In the lab, Li2Se (Fm-3m) shows a heat capacity of 71.47 J/(mol K) (298.15 K) and a standard entropy of 71.2 J/(mol K) (298 K).
Q: What does PBEsol give for antifluorite Li2Se (No. 225)?
A: The mean linear thermal expansion coefficient at 300 K is 23.28 10⁻⁶/K, the mean Grüneisen parameter at 300 K is 1.204, the heat capacity at constant pressure at 300 K is 66.75 J/(mol K) and the entropy at 298.15 K is 75.00 J/(mol K).

Q: What does PBE give for CsCl-type IrGa?
A: The mean linear thermal expansion coefficient at 300 K is 11.09 10⁻⁶/K, the mean Grüneisen parameter at 300 K is 2.632, the heat capacity at constant pressure at 300 K is 48.98 J/(mol K) and the entropy at 298.15 K is 73.08 J/(mol K).

Experimentally, Nb (Im-3m) at ambient pressure has a linear thermal expansion coefficient of 7.1 10⁻⁶/K (295 K), a Grüneisen parameter of 1.58, a heat capacity of 24.7 J/(mol K) (single crystal, 298 K) and a standard entropy of 36.4 J/(mol K) (298.15 K, evaluated compilation).
Q: What does PBE give for Nb (No. 229) (1.5 GPa)?
A: The mean linear thermal expansion coefficient at 300 K is 7.377 10⁻⁶/K, the mean Grüneisen parameter at 300 K is 1.675, the heat capacity at constant pressure at 300 K is 25.17 J/(mol K) and the entropy at 298.15 K is 36.04 J/(mol K).

Q: What does PET-OMAD-S (machine-learned potential) give for Co2HfSi2 (No. 139)?
A: The mean linear thermal expansion coefficient at 300 K is 8.353 10⁻⁶/K, the mean Grüneisen parameter at 300 K is 1.740, the heat capacity at constant pressure at 300 K is 107.50 J/(mol K) and the entropy at 298.15 K is 120.45 J/(mol K).

Q: What does PET-OMAD-S (machine-learned potential) give for CuRh (P4/mmm)?
A: The mean linear thermal expansion coefficient at 300 K is 15.22 10⁻⁶/K, the mean Grüneisen parameter at 300 K is 3.168, the heat capacity at constant pressure at 300 K is 49.14 J/(mol K) and the entropy at 298.15 K is 65.42 J/(mol K).

Task: estimate the PET-OMAD-S (machine-learned potential) result for Mg6BiSb3 (No. 8).
Answer: mean linear thermal expansion coefficient at 300 K 22.92 10⁻⁶/K, mean Grüneisen parameter at 300 K 1.948, heat capacity at constant pressure at 300 K 247.0 J/(mol K) and entropy at 298.15 K 390.1 J/(mol K)

Q: What does PET-OMAD-S (machine-learned potential) give for zinc blende GeC?
A: The mean linear thermal expansion coefficient at 300 K is 3.659 10⁻⁶/K, the mean Grüneisen parameter at 300 K is 0.842, the heat capacity at constant pressure at 300 K is 33.28 J/(mol K) and the entropy at 298.15 K is 29.26 J/(mol K).

Task: estimate the PET-OMAD-S (machine-learned potential) result for YScB4 (Pmmm).
Answer: mean linear thermal expansion coefficient at 300 K 6.679 10⁻⁶/K, mean Grüneisen parameter at 300 K 1.258, heat capacity at constant pressure at 300 K 103.68 J/(mol K) and entropy at 298.15 K 80.34 J/(mol K)